Simulation summary

| Formula | Space group | System | Theory | Remark | Result | measured |
|---|---|---|---|---|---|---|
| PdCoCaGe$_2$ | #119 | - | PBEsol | - | lowest optical phonon at the zone centre (negative if imaginary) 111.9 cm⁻¹ | - |
| non-crystalline 57.6ZrO$_2$-37.7SiO$_2$-4.7Ta$_2$O$_5$ (mol%) | - | - | r2SCAN+rVV10 | a learned potential made the glass; this method failed its lab check; its conductivities tend to be low | Allen-Feldman thermal conductivity at 300 K 0.788 W/(m K); thermal diffusivity at 300 K 0.363 mm²/s | - |
| infinite-layer NiLaO$_2$ | - | - | r2SCAN | - | lattice constant a 3.947 Å; lattice constant c 3.375 Å; density 7.253 g/cm³; mean distance to the nearest neighbour 2.129 Å; shortest distance from La to its first shell of neighbours 2.596 Å; longest distance from La to its first shell of neighbours 2.596 Å | a = 3.958, c = 3.363 Å (infinite-layer tetragonal, 300 K, powder XRD) |
| TaSeO5 | P1 | electrons | HSE06 with spin–orbit coupling | - | highest power factor over relaxation time (300 K) 8.0 ×10¹⁰ W/(m K² s); highest power factor over relaxation time (600 K) 17 ×10¹⁰ W/(m K² s); highest power factor over relaxation time (900 K) 22 ×10¹⁰ W/(m K² s) | - |
| inverse spinel CuFe2O4 | Imma | - | r2SCAN+U | - | mean on site force constant (Cu) 206 N/m; mean on site force constant (Fe) 262 N/m; mean on site force constant (O) 196 N/m | - |
| Ir$_4$NiMn$_3$ | #47 | (112)-oriented surface, terminated by Ir4NiMn3 over Ir4NiMn3 | r2SCAN | - | work function 4.92 eV | - |
| SnCa$_8$GeP$_2$ | #139 | at 2 GPa | PBEsol | - | lowest optical phonon at the zone centre (negative if imaginary) 85.07 cm⁻¹ | - |
| YbLa$_2$H$_8$ | #71 | - | HSE06 | - | computed band gap 0.81 eV | - |
| KTlGeSeS2 | P-1 | - | r2SCAN+rVV10 | - | field gradient Vzz (Ge) 6.32 ×10²¹ V/m²; field gradient's asymmetry (Ge) 0.94; quadrupole coupling size (Ge) 29.9 MHz; highest NQR line (Ge) 4.61 MHz; field gradient Vzz (Se) 35.8 ×10²¹ V/m²; field gradient's asymmetry (Se) 0.23 | - |
| In$_2$TiMg | #123 | - | r2SCAN | - | strongest Raman line efficiency 0 ×10⁻⁹ per cm per sr; total Raman efficiency 0 ×10⁻⁹ per cm per sr | - |
| orthorhombic Ge$_2$ON$_2$(100)/rhombohedral CaPtF$_6$(01$\bar{1}$2) | - | - | r2SCAN+rVV10 | - | work of separation 1.63 J/m²; shortest distance across 1.89 Å; interface dipole 2.09 eV | - |
| Rb3In2Sb2 | Immm | wavelength: 555, thickness: 200 | PBEsol, for the best-conducting or the mean polarisation | - | photon energy at which transitions between bands give an ε2 of 1 for the best-conducting or the mean polarisation 1.04 eV | - |
| NiZnP$_4$O$_{12}$ | #15 | at 300 K | r2SCAN+U | - | frequency below which heat is carried (50%) 56 cm-1 | - |
| Al$_6$Au$_{12}$Cu | #148 | - | r2SCAN | - | mean interband ε2 from 800 to 2500 nm 63 | - |
| NbHf$_3$Sc$_2$N$_6$ | #12 | - | r2SCAN | - | electrons per atom (filled shells, Sc 3d) 1.6; band centre from the Fermi level (filled shells, Sc 3d) -4.29 eV; electrons per atom (filled shells, Hf 5d) 2.3; band centre from the Fermi level (filled shells, Hf 5d) -4.92 eV; electrons per atom (filled shells, Nb 4d) 3.7; band centre from the Fermi level (filled shells, Nb 4d) -3.28 eV | - |
| ZrSnO3 | R-3 | (0001) surface | r2SCAN | - | surface ionization energy 5.37 eV | - |
| Fm-3m CdO(100) on R-3c Al2O3(0001) | - | - | r2SCAN+rVV10 | - | work of separation 1.81 J/m²; shortest distance across 1.77 Å; interface dipole -0.216 eV | - |
| Si$_2$ON$_2$ | #36 | Au interstitial (Au$_{\mathrm{i}}$) | r2SCAN with HSE06 band edges | - | transition level above valence band (+1/0) 3.58 eV; transition level below conduction band (+1/0) 3.03 eV; transition level above valence band (0/-1) 3.98 eV; transition level below conduction band (0/-1) 2.63 eV | - |
| HfIr2Cu | P4/mmm | - | r2SCAN | without LO-TO splitting | highest zone-center phonon 205 cm⁻¹ | - |
| Ni2WSe4 | I-42m | - | r2SCAN with spin–orbit coupling | - | orbital moments (spins along c, Ni) 0.065 μB; orbital moments (spins along c, W) -0.006 μB; orbital moments (spins along a, Ni) 0.048 μB; orbital moments (spins along a, W) -0.010 μB | - |
| Pnnm FeSe2(001) on C2/c SnNb2O6(100) | - | - | r2SCAN+rVV10 | - | work of separation 0.81 J/m²; shortest distance across 2.58 Å; interface dipole 0.85 eV | - |
| In$_5$As$_3$Se$_3$ | #25 | - | r2SCAN+rVV10 and r2SCAN | signs depend on the cell's orientation | piezoelectric stress coefficient (e15) -0.14 C/m²; piezoelectric stress coefficient (e24) -0.23 C/m²; piezoelectric stress coefficient (e31) 0.01 C/m²; piezoelectric stress coefficient (e32) -0.09 C/m²; piezoelectric stress coefficient (e33) -0.03 C/m² | - |
| CoSn | P6/mmm | double counting: fixed, bands: r2scan, kelvin: 600 | r2SCAN+DMFT at 600 K with a fixed double counting | - | magnetic ions' share of the states at the poorer edge of the gap by DMFT, taken as 0 if there is no gap or a wide band sets it 0.00 % | - |
| tetragonal Fe$_2$B(001)/tetragonal Ba$_3$SiO$_5$(001) | - | - | r2SCAN+rVV10 | this method failed a lab check: work of separation | work of separation 1.63 J/m² | - |
| tetragonal Ag2BeS4Si | I-4 | substitutional N on the S site (N_S) | DD-RSH-CAM | further charges may be stable | transition level above valence band (0/-1) 0.76 eV; transition level below conduction band (0/-1) 3.17 eV | - |
| OsInBa$_2$O$_6$ | #225 | - | GW (G0W0@r2SCAN) | - | computed band gap 2.26 eV | - |
| TiVMoMn | F-43m | - | r2SCAN | - | site moments (Ti) -0.29 μB; site moments (V) -1.34 μB; site moments (Mo) 0.52 μB; site moments (Mn) 2.81 μB | - |
| 1L α-In$_2$Se$_3$ (octahedral In down)/Mo(111) | - | - | r2SCAN+rVV10 with HSE06 band edges | the sheet didn't stay whole; this method failed a lab check: a barrier's change between two contacts, against spectra | electron barrier 0.116 eV; hole barrier 1.42 eV | - |
| Zn3MnSe4 | I-42m | - | r2SCAN | - | gap slope with pressure 54.8 meV/GPa; computed gap slope with log volume -3.39 eV; computed least direct gap slope with log volume -3.39 eV; log moment slope with log volume 0.06; hydrostatic bulk modulus 61.8 GPa | - |
| KH$_4$C$_2$PO$_6$ | #4 | - | r2SCAN | - | elastic constant (C46) -2.1 GPa | - |
| SnPd$_5$ | #12 | - | PET-OMat-S (machine-learned potential) | - | lowest optical phonon at the zone centre (negative if imaginary) 73.35 cm⁻¹ | - |
| Co$_2$Fe | #12 | - | r2SCAN | - | magnetic moment 2.20 μB per atom | - |